r2SCAN+rVV10 gives rhombohedral Sr3Y3MgTe8 [R-3m] an energy above the convex hull of 50 meV atom⁻¹, a cohesive energy of 4.40 eV atom⁻¹, a D(EF) of 0.24 per eV per atom, a bare electronic specific heat coefficient γ of 8.4 mJ/(mol K²), a mass per unit volume of 5.12 g/cm³ and a heat of formation with spin-orbit effects included of -1.679 eV atom⁻¹.

r²SCAN predicts that tetragonal FeSn4 [P4/mmm] has an energy above the convex hull of 136 meV atom⁻¹, a cohesive energy of 3.41 eV atom⁻¹, a D(EF) of 0.35 per eV per atom, a bare electronic specific heat coefficient γ of 4.15 mJ/(mol K²), a mass per unit volume of 7.29 g/cm³ and a heat of formation with spin-orbit effects included of 0.138 eV atom⁻¹.

r2SCAN+rVV10 gives germanium-antimony-selenium glass (10 at.% Ge, 29 at.% Sb and 61 at.% Se) (remark: a learned potential made the glass) a S_vib at room temperature of 5.23 k_B per atom and a zero-point energy (ZPE) of 23.8 meV atom⁻¹.

r²SCAN gives Th3P4-type Pa3As4 an energy above the convex hull of 0.0 meV atom⁻¹, a cohesive energy of 5.56 eV atom⁻¹, a D(EF) of 1.31 per eV per atom, a bare electronic specific heat coefficient γ of 21.63 mJ/(mol K²), a mass per unit volume of 10.37 g/cm³ and a heat of formation with spin-orbit effects included of -1.207 eV atom⁻¹.

r²SCAN gives orthorhombic CaPd4As2 [Cmmm] an energy above the convex hull of 49 meV atom⁻¹, a cohesive energy of 4.12 eV atom⁻¹, a D(EF) of 0.39 per eV per atom, a bare electronic specific heat coefficient γ of 6.37 mJ/(mol K²) and a mass per unit volume of 8.21 g/cm³.

r²SCAN predicts that rhombohedral CaCrAs2 [R-3m] has an energy above the convex hull of 77 meV atom⁻¹, a cohesive energy of 3.60 eV atom⁻¹, a D(EF) of 0.39 per eV per atom, a bare electronic specific heat coefficient γ of 3.68 mJ/(mol K²) and a mass per unit volume of 4.86 g/cm³.

r²SCAN gives orthorhombic Ca3Zn9Si2 [Immm] an energy above the convex hull of 126 meV atom⁻¹, a cohesive energy of 2.29 eV atom⁻¹, a D(EF) of 0.37 per eV per atom, a bare electronic specific heat coefficient γ of 12.2 mJ/(mol K²) and a mass per unit volume of 5.06 g/cm³.

r²SCAN gives orthorhombic Sc2Ni2Si3 [Cmcm] an energy above the convex hull of 15 meV atom⁻¹, a cohesive energy of 5.31 eV atom⁻¹, a D(EF) of 0.43 per eV per atom, a bare electronic specific heat coefficient γ of 7.07 mJ/(mol K²) and a mass per unit volume of 4.72 g/cm³.

r²SCAN predicts that monoclinic Pd2GeSi [P2_1/m] has an energy above the convex hull of 48 meV atom⁻¹, a cohesive energy of 4.65 eV atom⁻¹, a D(EF) of 0.25 per eV per atom, a bare electronic specific heat coefficient γ of 2.40 mJ/(mol K²) and a mass per unit volume of 8.42 g/cm³.

PBEsol+DMFT gives orthorhombic CoB [Cmcm] a Sommerfeld constant of 1.972 mJ/(mol K²). Measurements on CoB (Pnma) find a Sommerfeld coefficient of 0.66 mJ/(mol K²).

r²SCAN gives Cs2Rb4Au2O [I4/mmm] an energy above the convex hull of 65 meV atom⁻¹, a cohesive energy of 2.04 eV atom⁻¹, a D(EF) of 0.66 per eV per atom, a bare electronic specific heat coefficient γ of 13.95 mJ/(mol K²), a mass per unit volume of 4.54 g/cm³ and a heat of formation with spin-orbit effects included of -0.457 eV atom⁻¹.

PBEsol+DMFT predicts that cubic Co3Ga [Fm-3m] has a Sommerfeld constant of 75.88 mJ/(mol K²).

r2SCAN+U+rVV10 gives hexagonal MoI3 [P6_3/mcm] a Cv (T = 50 K) of 53.2 J/(mol K), a Cv (T = 100 K) of 80.4 J/(mol K), a Cv (T = 200 K) of 94.0 J/(mol K), a Cv (T = 298 K) of 97.2 J/(mol K), a Cv (T = 600 K) of 99.2 J/(mol K) and a Cv (T = 1000 K) of 99.6 J/(mol K).

PBEsol+DMFT gives tetragonal Cr2Co5NiS8 [I-4m2] a Sommerfeld constant of 56.32 mJ/(mol K²).

r²SCAN predicts that orthorhombic La2Pd4In5 [Fmmm] has an energy above the convex hull of 86 meV atom⁻¹, a cohesive energy of 3.97 eV atom⁻¹, a D(EF) of 0.38 per eV per atom, a bare electronic specific heat coefficient γ of 9.8 mJ/(mol K²) and a mass per unit volume of 8.45 g/cm³.

PET-OMat, harmonic, on a structure that the potential relaxed and DFT didn't predicts that tetragonal ErYO2(SeO4) [I4_1/a] has an edge ratio ν_high/ν_low of the lowest-lying vibrational band gap predicted by an ML potential (1 for a gapless spectrum) of 1.25, a zero-point vibrational energy (ZPVE) from a machine-learning interatomic potential of 65.5 meV atom⁻¹ and a vibrational entropy at 298 K from a machine-learning potential of 185.4 J/(mol K).

r²SCAN gives monoclinic TmCuW2O8 [P2/c] a vib. entropy (50 K) of 28 J/(mol K), a vib. entropy (100 K) of 80 J/(mol K), a vib. entropy (200 K) of 180 J/(mol K), a vib. entropy (298 K) of 263 J/(mol K), a vib. entropy (600 K) of 440 J/(mol K) and a vib. entropy (1000 K) of 586 J/(mol K).

PET-OMAD-S (machine-learned potential) predicts that trigonal MgZn2Se3 [P3m1] has a lowest optical phonon frequency at Γ (imaginary shown as negative) of 44.35 1/cm, a linear CTE α_avg (300 K) of 6.325 ×10⁻⁶ K⁻¹, a Grüneisen constant γ at room temperature of 0.640, a heat capacity at constant pressure (300 K) of 141.18 J/(mol K) and a third-law entropy at 298.15 K of 214.68 J/(mol K).

r²SCAN predicts that tetragonal NiRh3 [I4/mmm] has an energy above the convex hull of 16 meV atom⁻¹, a cohesive energy of 5.23 eV atom⁻¹, a D(EF) of 1.05 per eV per atom, a bare electronic specific heat coefficient γ of 9.92 mJ/(mol K²) and a mass per unit volume of 11.67 g/cm³.

r²SCAN predicts that EuThPd2 [P21/m] has an energy above the convex hull of 0.0 meV atom⁻¹, a cohesive energy of 4.84 eV atom⁻¹, a D(EF) of 0.77 per eV per atom, a bare electronic specific heat coefficient γ of 7.24 mJ/(mol K²), a mass per unit volume of 9.90 g/cm³ and a heat of formation with spin-orbit effects included of -0.777 eV atom⁻¹.

r²SCAN gives hexagonal SrCa4InAl5 [P-6m2] an energy above the convex hull of 30 meV atom⁻¹, a cohesive energy of 3.12 eV atom⁻¹, a D(EF) of 0.49 per eV per atom, a bare electronic specific heat coefficient γ of 12.8 mJ/(mol K²) and a mass per unit volume of 2.85 g/cm³.

r²SCAN gives rhombohedral LaSc2Ni9 [R-3m] an energy above the convex hull of 0.0 meV atom⁻¹, a cohesive energy of 4.86 eV atom⁻¹, a D(EF) of 0.83 per eV per atom, a bare electronic specific heat coefficient γ of 23.5 mJ/(mol K²) and a mass per unit volume of 7.70 g/cm³.

PBEsol+DMFT gives CrFe2Rh [I4/mmm] a Sommerfeld constant of 25.276 mJ/(mol K²).

r²SCAN predicts that rock salt GaN has a linear CTE α_avg (300 K) of 11.66 ×10⁻⁶ K⁻¹, a Grüneisen constant γ at room temperature of 2.458, a heat capacity at constant pressure (300 K) of 40.48 J/(mol K) and a third-law entropy at 298.15 K of 38.36 J/(mol K). When GaN (P63mc) is measured, the heat capacity is 36 J/(mol K) and the standard entropy is 36.4 J/(mol K) (at 298 K, by low-temperature heat-capacity calorimetry). When GaN (hexagonal, P63mc) is measured, the linear thermal expansion coefficient is 5.59 10⁻⁶/K.

PBEsol+DMFT gives L12 TiCo3 [Pm-3m] a Sommerfeld constant of 24.916 mJ/(mol K²).

r²SCAN gives tetragonal Mg2Ir5PtB2 [P4/mbm] an energy above the convex hull of 66 meV atom⁻¹, a cohesive energy of 6.09 eV atom⁻¹, a D(EF) of 0.54 per eV per atom, a bare electronic specific heat coefficient γ of 12.7 mJ/(mol K²), a mass per unit volume of 15.2 g/cm³ and a heat of formation with spin-orbit effects included of -0.368 eV atom⁻¹.

PBEsol+DMFT gives tetragonal HfV2Mn3 [P4/mmm] a Sommerfeld constant of 26.358 mJ/(mol K²).

r²SCAN gives orthorhombic SrMgIn2 [Cmcm] an energy above the convex hull of 53 meV atom⁻¹, a cohesive energy of 2.49 eV atom⁻¹, a D(EF) of 0.40 per eV per atom, a bare electronic specific heat coefficient γ of 3.76 mJ/(mol K²) and a mass per unit volume of 5.02 g/cm³.

r²SCAN predicts that triclinic Rb2Li2SiO4 [P-1] has a vib. entropy (50 K) of 24.3 J/(mol K), a vib. entropy (100 K) of 65.7 J/(mol K), a vib. entropy (200 K) of 139.5 J/(mol K), a vib. entropy (298 K) of 198.9 J/(mol K), a vib. entropy (600 K) of 330.3 J/(mol K) and a vib. entropy (1000 K) of 438.3 J/(mol K).

r²SCAN predicts that Au3In with Pt on 5 of 18 Au sites (remark: it fails the test of stability) has a relative formation volume ΔVf/V_elements of -7.66 %, a heat of formation (ΔH_form) of -0.217 eV/atom and an energy relative to the lowest-energy decomposition products of 0.057 eV/atom.

a learned potential, harmonic, at constant volume, without any electrons' part, on a structure that the potential relaxed and DFT didn't predicts that tetragonal Pb2BeSi2O7 [P-42_1m] has a MLIP harmonic CV(298 K) of 204 J/(mol K).

r²SCAN gives tetragonal YCoSiN [P4/nmm] an energy above the convex hull of 44 meV atom⁻¹, a cohesive energy of 5.75 eV atom⁻¹, a D(EF) of 0.45 per eV per atom, a bare electronic specific heat coefficient γ of 4.28 mJ/(mol K²) and a mass per unit volume of 5.85 g/cm³.